First-principles data

Q: What does r2SCAN+rVV10 give for BaGeSiS4 (space group P21/m)?
A: The elastic constant (C11) is 52.2 GPa, the elastic constant (C12) is 8.2 GPa, the elastic constant (C13) is 21.8 GPa, the elastic constant (C22) is 101 GPa, the elastic constant (C23) is 14.1 GPa and the elastic constant (C33) is 50.3 GPa.

Task: estimate the r2SCAN+rVV10 result for C12H22CdCl2N4S2 (space group P-1).
Answer: formation energy -0.23 eV/atom

Q: What does DFT (r2SCAN) give for a film of α-FeSi2 on Si(111), with Ir segregated at the interface?
A: The interface energy is 0.93 J/m².

Task: estimate the DFT (PBEsol) result for Cs3RbS2 (space group P-4m2).
Answer: lowest optical phonon at the zone centre (negative if imaginary) 37.96 cm⁻¹, mean electronic relative permittivity 3.560, long-wavelength refractive index (mean over directions) 1.887 and birefringence (extraordinary less ordinary index) 0.000

Task: estimate the r2SCAN+rVV10 and HSE06 result for monoclinic C5H11CoNO7S (space group P21, #4).
Answer: largest shear thickness coupling k2 0.8 %, largest clamped film e31f 0.09 C/m² and largest harvesting figure 0.2 GPa

Q: What does DFT (r2SCAN) give for orthorhombic Zr2Ni2Cu (space group Immm, #71)?
A: The interband ε2 (3 eV) is 15 and the interband ε2 (5 eV) is 8.8.

Q: What does DFT (r2SCAN) give for hexagonal YCo6Sn6 (space group P6/mmm, #191)?
A: The permittivity at 633 nm (ε1) is 9.7 and the permittivity at 633 nm (ε2) is 20.

Task: estimate the EAM (force field) result for monoclinic PdNi5 (space group C2/m, #12).
Answer: lowest optical phonon at the zone centre (negative if imaginary) 105.1 cm⁻¹

Task: estimate the DFT (r2SCAN) result for monoclinic YIrO4 (space group P21/c, #14).
Answer: electrons per atom (filled shells, Y 4d) 1.1, band centre from the valence band top (filled shells, Y 4d) -3.90 eV, electrons per atom (filled shells, Ir 5d) 6.4, band centre from the valence band top (filled shells, Ir 5d) -4.25 eV, electrons per atom (filled shells, O 2p) 4.9 and band centre from the valence band top (filled shells, O 2p) -3.75 eV

Task: estimate the MACE-MPA-0 (machine-learned potential) result for 8H-silicon carbide (remark: without LO-TO splitting).
Answer: highest zone-center phonon frequency 873 cm-1
In the lab, SiC (3-layer polytype, F-43m) shows a highest zone-centre phonon of 795 cm⁻¹ (Raman).

Q: What does DFT (r2SCAN) give for the orthorhombic K2InSb(010) surface (space group Pbcm, #57)?
A: The surface energy is 0.33 J/m2.

Task: estimate the DFT (r2SCAN) result for tetragonal Ti2FeRh2CuAl2 (space group P-4m2, #115).
Answer: Neel temperature 415 K, mean field temperature 542 K, magnon bandwidth 487 meV and fastest magnon speed 90 km/s